TiGeO4 (Cmmm) | r2SCAN | phononic thermal conductivity κ_ph parallel to the crystallographic a axis at 300 K from the BTE at the r2SCAN level 12.88 W/m·K | b-axis κ_l at T = 300 K obtained by solving the BTE with the r²SCAN functional 16.53 W/m·K | κ_L,c(300 K) from DFT (r2SCAN) + phonon BTE 27.61 W/m·K | Λ at κ_cum/κ_L = 0.5 (r2SCAN phonon BTE, 300 K) 23.5 nm | directionally averaged lattice thermal conductivity κ_l at 300 K for a monoisotopic composition (Peierls–Boltzmann equation, r2SCAN) 19.31 W/m·K | four-phonon scattering fraction for heat-carrying modes at 300 K from the Boltzmann transport equation with r2SCAN 6.4 %
BaHfSe3 (C2/c, monoclinic) | r²SCAN+rVV10 | distance to the convex hull 44 meV per atom | E_coh per atom 5.30 eV atom⁻¹ | D_calc 6.50 g/cm³ | ΔH_f (incl. SOC) -1.898 eV atom⁻¹
KCdFBrCl (P1, triclinic) | AM05 (remark: doubtful) | hole effective mass (harmonic mean over directions) 4.275 mₑ
boric oxide-II, temperature: 300 | HSE06 | lattice thermal conductivity along the c axis at 300 K (BTE, HSE06) 125.34 W/m·K; vs measured: B2O3 (amorphous): thermal conductivity = 0.58 W/(m K) (300 K)
bismuth niobate (BiNbO4) (P2/c, monoclinic) | r²SCAN+rVV10 | cell volume per atom 13.1 Å³ per atom; vs measured: BiNbO4 (P-1): volume = 13.55 Å³/atom (diffraction)
CoPt5Ni6 (Immm, orthorhombic), (001)-oriented surface, film 5.6 angstroms in thickness | PBEsol | surface energy σ 2.35 J/m²
PtCu9Au2 (P4/mmm, tetragonal) | r2SCAN | Re ε_r at 633 nm wavelength -12 | imaginary part of the relative permittivity at 633 nm 13
Pd2In3 (P-3m1, trigonal) | MACE-MPA-0 (a learned potential that was trained on PBE), at its own relaxed structure and not DFT's | cell volume per atom 20.6 Å³ per atom
IrInO4 (P2/c, monoclinic) | PBEsol | E_f -1.05 eV atom⁻¹
tungsten pentafluoride (WF5) (C2/c, monoclinic), ε_biax = +1.2% in the (001) plane | rVV10 | lowest zone-centre optic mode frequency (negative when imaginary) 62.88 cm-1
CsK4ReO6 (C2/m, monoclinic) | r2SCAN | density of states effective mass for electrons 2.3 mₑ | CB effective density of states at 300 K 8.9e+19 cm⁻³ | splitting between the lowest and second-lowest conduction bands 0.26 eV | effective mass of holes 5.4 mₑ | DOS effective mass m*_DOS (holes) 14 mₑ | effective valence band density of states (300 K) 1.4e+21 cm⁻³
Sn4S7Se (R3m), at 1.5 GPa | PBEsol | lowest zone-centre optic mode frequency (negative when imaginary) 53.54 cm-1 | lattice thermal conductivity (κ_xx + κ_yy + κ_zz)/3 at 300 K 6.017 W/m·K | lattice thermal conductivity perpendicular to the c axis at 300 K 5.857 W/m·K | lattice contribution to the c-axis thermal conductivity at 300 K 6.337 W/m·K | isotopically pure lattice thermal conductivity κ_pure at 300 K, averaged over x, y and z 6.119 W/m·K
UCr2Al20 (Fd-3m, cubic), (110)-oriented surface, CrAl-terminated, with 2 Al beneath and, on the other side, terminated by 2 Al, with 5 Al beneath | r2SCAN | mean surface energy γ 1.25 J/m² | mean direction-averaged surface stress (tensile positive) 2.2 N/m
TiZrCu2 (P4mm, tetragonal) | MACE-MPA-0 (machine-learned potential) | lowest zone-centre optic mode frequency (negative when imaginary) 129.8 cm-1
CaMg9Zn3 (C2/m) | r2SCAN | average volume of calcium atoms by Bader partitioning 16.8 Å³ | average volume of magnesium atoms by Bader partitioning 12.5 Å³ | average volume of zinc atoms by Bader partitioning 47.5 Å³
Hg4ZnTe5 (R3m, rhombohedral) | r²SCAN+rVV10 | K_0 44 GPa